[SevenNet-l3i5 (machine-learned potential)] tetragonal Ge3Si [#115], under uniaxial strain of +3% in the [001] direction: volume = 23.1 Å³ per atom
[PET-OMAD-S (machine-learned potential)] cubic AuLi2Sn [#216], at 8 GPa: volume = 15.1 Å³ per atom; vs expt.: AuLi2Sn (F-43m) at ambient pressure: volume 16.68 Å³/atom (diffraction)
[r2SCAN+rVV10] antiperovskite InLa3O(111): surface energy = 1.20 J/m²
[DFT (PBEsol)] hexagonal CrMoN4W2 [#187], superlattice with 2/2 periodicity: volume = 9.5 Å³ per atom
[DFT (PBE)] cubic LiMgPdSb [#216]: density = 6.10 g/cm³, energy above competing phases = 68 meV/atom, cohesive energy = 2.95 eV/atom, states at Fermi level = 0.14 per eV per atom
[B3PW91] tetragonal AlInP2 [#115], +2.4% biaxial strain parallel to (100): calculated band gap = 2.51 eV; vs expt.: Al0.5In0.5P (alloy, F-43m): smallest direct gap 2.69 eV (film, 5 K)
[r2SCAN meta-GGA] tetragonal Cs3CuO4 [#121]: volume = 23.8 Å³ per atom
[HSE06 hybrid DFT] PON [P212121]: formation energy = -1.20 eV per atom; vs expt.: PON (alloy, I-42d): formation enthalpy -371.7 kJ/mol (298 K, high-temperature solution calorimetry in sodium molybdate melt)